First-principles data

We ran MACE-MPA-0 (machine-learned potential) on AgAl5 in P2/m and found that its Voigt–Reuss–Hill shear modulus is 21.89 GPa, its polycrystalline Young's modulus (Hill) is 60.29 GPa, its Voigt-Reuss-Hill Poisson ratio ν_VRH is 0.377, its speed of sound (longitudinal, polycrystalline) is 5.234 km s⁻¹, its shear sound speed (polycrystalline) is 2.326 km s⁻¹ and its θD from the mean sound velocity is 306.3 K. We ran PBEsol on InGaN2 in P3m1 and found that its Voigt–Reuss–Hill shear modulus is 71.31 GPa, its polycrystalline Young's modulus (Hill) is 185.6 GPa, its c11 is 251.3 GPa, its c12 is 108.4 GPa and its c13 is 94.03 GPa. We ran PBE on zinc blende Si0.5Ge0.5 in F-43m, cubic and found that its Voigt–Reuss–Hill shear modulus is 55.11 GPa, its polycrystalline Young's modulus (Hill) is 132.4 GPa, its frequency of the highest optical mode at Γ in the computed cell is 399.0 cm-1, its ΔE_mix vs. Fd-3m Ge and Fd-3m Si is 35.37 meV atom⁻¹, its Voigt-Reuss-Hill Poisson ratio ν_VRH is 0.202 and its speed of sound (longitudinal, polycrystalline) is 6.248 km s⁻¹. When ordered PtGe0.5Si0.5 in P4mm, tetragonal is calculated with MACE-MPA-0 (machine-learned potential), the Voigt–Reuss–Hill shear modulus is 58.77 GPa, the polycrystalline Young's modulus (Hill) is 158.9 GPa, the c11 is 232.0 GPa, the c12 is 147.5 GPa, the c13 is 125.4 GPa and the c33 is 368.3 GPa. We ran PET-OMAD-S (machine-learned potential) on LuOF in R-3m, rhombohedral and found that its Voigt–Reuss–Hill shear modulus is 98.68 GPa, its polycrystalline Young's modulus (Hill) is 237.3 GPa, its c11 is 333.1 GPa, its c12 is 12.69 GPa, its c13 is 87.32 GPa and its c33 is 175.0 GPa. We ran PBEsol on zinc-blende BP in F-43m and found that its Voigt–Reuss–Hill shear modulus is 163.6 GPa, its polycrystalline Young's modulus (Hill) is 371.1 GPa, its c11 is 346.1 GPa, its c12 is 80.77 GPa, its c44 is 188.2 GPa and its Voigt-Reuss-Hill Poisson ratio ν_VRH is 0.135. Experimentally, it has a shear modulus of 136 GPa, a Young's modulus of 362 GPa (polycrystal, nanoindentation), a C11 of 315 GPa (cubic, single crystal, 298 K), a C12 of 100 GPa (zincblende, 298 K, Brillouin scattering), a C44 of 190 GPa (single crystal, picosecond interferometry at room temperature) and a Poisson's ratio of 0.19. We ran PET-OMAD-S+D3(BJ) (machine-learned potential) on HfSeS in P-3m1, trigonal (superlattice, 2/2 stacking) and found that its Voigt–Reuss–Hill shear modulus is 32.72 GPa, its polycrystalline Young's modulus (Hill) is 78.65 GPa, its c11 is 121.5 GPa, its c12 is 20.51 GPa, its c13 is 17.32 GPa and its c33 is 62.15 GPa. When TiTaWAl5 in P4/mmm is calculated with PET-OMAD-S (machine-learned potential), the Voigt–Reuss–Hill shear modulus is 70.42 GPa, the polycrystalline Young's modulus (Hill) is 179.2 GPa, the c11 is 191.3 GPa, the c12 is 134.9 GPa, the c13 is 84.06 GPa and the c33 is 196.4 GPa. We ran PET-OMAD-S (machine-learned potential) on B3N2As in I-4m2, tetragonal and found that its Voigt–Reuss–Hill shear modulus is 209.6 GPa, its polycrystalline Young's modulus (Hill) is 490.6 GPa, its c11 is 475.8 GPa, its c12 is 106.2 GPa, its c13 is 138.3 GPa and its c33 is 518.8 GPa. We ran SevenNet-l3i5 (machine-learned potential) on Bi2AgNaO6 in R3, rhombohedral and found that its Voigt–Reuss–Hill shear modulus is 15.65 GPa, its polycrystalline Young's modulus (Hill) is 43.20 GPa, its frequency of the highest optical mode at Γ in the computed cell is 490.3 cm-1, its Voigt-Reuss-Hill Poisson ratio ν_VRH is 0.380, its speed of sound (longitudinal, polycrystalline) is 3.385 km s⁻¹ and its shear sound speed (polycrystalline) is 1.490 km s⁻¹. When CuZnY2 in Fm-3m, cubic is calculated with PBE, the Voigt–Reuss–Hill shear modulus is 32.02 GPa, the polycrystalline Young's modulus (Hill) is 82.71 GPa, the frequency of the highest optical mode at Γ in the computed cell is 155.6 cm-1, the Voigt-Reuss-Hill Poisson ratio ν_VRH is 0.292, the speed of sound (longitudinal, polycrystalline) is 4.331 km s⁻¹ and the shear sound speed (polycrystalline) is 2.349 km s⁻¹. When ScPd2Ga in Fm-3m is calculated with PET-OMAD-S (machine-learned potential), the Voigt–Reuss–Hill shear modulus is 27.17 GPa, the polycrystalline Young's modulus (Hill) is 76.36 GPa, the c11 is 150.3 GPa, the c12 is 126.2 GPa, the c44 is 46.40 GPa and the Voigt-Reuss-Hill Poisson ratio ν_VRH is 0.405.